lutetium carbodiimide [R-3c]; r2SCAN meta-GGA; atomic volume 15 Å³ per atom [experimental value: volume 15.13 Å³/atom (293 K, diffraction)]
Rb2PoCl6 [P42/m]; r2SCAN meta-GGA; atomic volume 38 Å³ per atom
Ge3O4F4 [P21/c]; r2SCAN+rVV10; atomic volume 10 Å³ per atom
antimony telluroiodide [C2/m]; r2SCAN+rVV10; atomic volume 36 Å³ per atom [experimental value: volume 34.63 Å³/atom (diffraction)]
tantalum [Im-3m]; r2SCAN meta-GGA; atomic volume 18 Å³ per atom [experimental value: volume 18.01 Å³/atom (diffraction)]
C15 LaRu2 [Fd-3m]; r2SCAN+rVV10; atomic volume 19 Å³ per atom [experimental value: volume 19.10 Å³/atom (diffraction)]
Pb3SnGe4 [P-43m]; DFT (PBEsol); atomic volume 31 Å³ per atom
BiPb3Au3Li [P63mc]; r2SCAN meta-GGA; atomic volume 26 Å³ per atom
AlAg [P213]; EAM (force field); atomic volume 18 Å³ per atom [experimental value: AlAg (R-3m): volume 17.18 Å³/atom (diffraction)]
HfYbNa2F8 [I-4]; r2SCAN meta-GGA; atomic volume 13 Å³ per atom
Al6PN5 [P31m]; DFT (PBEsol); atomic volume 12 Å³ per atom
IrRuF6 [R-3]; r2SCAN+rVV10; atomic volume 12 Å³ per atom